Ba₄Pd₄Li₃CdZn₄ (R3m, rhombohedral); r2SCAN; atomic volume: 25.0 Å³/atom
Cu2C3Se2 (P21/m); r2SCAN; atomic volume: 16.8 Å³/atom
SrGeF₆ (strontium hexafluorogermanate) (P312, trigonal); SevenNet-l3i5+D3(BJ) (machine-learned potential); atomic volume: 15.6 Å³/atom
NiCu₆Au₅ (Cmmm, orthorhombic); r2SCAN; atomic volume: 13.9 Å³/atom
W₅Ta₄Co (P4/mmm, tetragonal); PBEsol; atomic volume: 15.9 Å³/atom
Ga₂P₂Se₃Te₃ (P2/m, monoclinic); LDA; atomic volume: 22.6 Å³/atom
Chevrel-phase TbMo₆S₈; r2SCAN; atomic volume: 18.2 Å³/atom
NaSr₂Ge₂ (P4/mbm, tetragonal); r2SCAN; atomic volume: 30.0 Å³/atom
LaCuSbO (P4/nmm); r2SCAN; atomic volume: 20.6 Å³/atom
Mn₃NP (Cmcm, orthorhombic), magnetic moments reversed on every other (100) plane; r2SCAN; atomic volume: 12.1 Å³/atom
Fe₇InN₂ (Fm-3m, cubic); PET-OMat-S (machine-learned potential); atomic volume: 11.3 Å³/atom
Sc₃Au₂Ga₄ (C2/m, monoclinic); r2SCAN; atomic volume: 18.2 Å³/atom
Tl₃CuBr₉ (Cc, monoclinic); r²SCAN+U+rVV10; atomic volume: 32.6 Å³/atom
Sr₂Cu₃Ga₂ (C2/m, monoclinic); r2SCAN; atomic volume: 21.0 Å³/atom
Ta₂Si (ditantalum silicide) (I4/mmm, tetragonal); SOGGA; atomic volume: 16.1 Å³/atom
IrGe (P2₁3, cubic); LDA; atomic volume: 14.1 Å³/atom [experiment: IrGe (Pnma): volume = 15.37 Å³/atom (diffraction)]